| Compound | Space group | Case | Functional | Volume [Å³ per atom] | observed |
|---|---|---|---|---|---|
| K4HgP2 | R-3m, #166 | - | r²SCAN+rVV10 | 35.0 | volume 35.78 Å³/atom (diffraction) |
| CaPt2AuB | Pmm2, #25 | - | r2SCAN | 16.4 | - |
| Hg4SSe2Te | Cmmm, #65 | - | PBEsol | 23.2 | - |
| Sc4AsTe3 | I4/mmm, #139 | - | r²SCAN+rVV10 | 24.1 | - |
| HoNbO3 | Ima2, #46 | - | r2SCAN | 12.5 | - |
| Pb4HgS5 | R-3m, #166 | - | HSE06 | 25.3 | - |
| CsAgMgTe2 | I-4m2 | +1.5% uniaxial strain along [100] | PET-OMat-S (machine-learned potential) | 35.0 | - |
| Sr2FeN2 | C2/m, #12 | - | r2SCAN | 18.3 | - |
| Y5ScIn3 | P-62m, #189 | - | r2SCAN | 27.6 | - |
| Ti2W5 | Fmmm | - | r2SCAN | 16.0 | - |
| Fr2PdPtO4 | Amm2 | - | r2SCAN | 25.7 | - |
| Al2MoO6 | P4_2/mnm, #136 | - | r2SCAN | 9.6 | - |
| Pt2CuB | P-3m1 | - | PBEsol | 12.9 | - |
| Cu5Mn2(PO4)4(OH)2 | P-1 | - | r²SCAN+U | 10.6 | volume 10.56 Å³/atom (diffraction) |
| Tl3La(BO3)4 | R32, #155 | - | r2SCAN | 12.4 | - |
| CoFeCl4 | P-42c, #112 | - | r²SCAN+U+rVV10 | 24.6 | - |
| Co3Ir5 | Amm2, #38 | - | r2SCAN | 13.2 | - |
| Rh3Ir2 | P21/m | - | r2SCAN | 13.9 | - |
| Hf6CN3 | Pm | - | r2SCAN | 14.1 | - |
| Sr2Zn5Sn3 | P4mm | - | r2SCAN | 23.2 | - |
| Li2AgIn2 | R-3m, #166 | - | r2SCAN | 18.7 | - |
| Hf5TiZn4 | P4/mmm | - | r2SCAN | 18.2 | - |
| Sr2Au3Zn4Al | P-4m2, #115 | - | r2SCAN | 20.9 | - |
| MnAuF6 | C2/c, #15 | - | r²SCAN+U | 13.5 | - |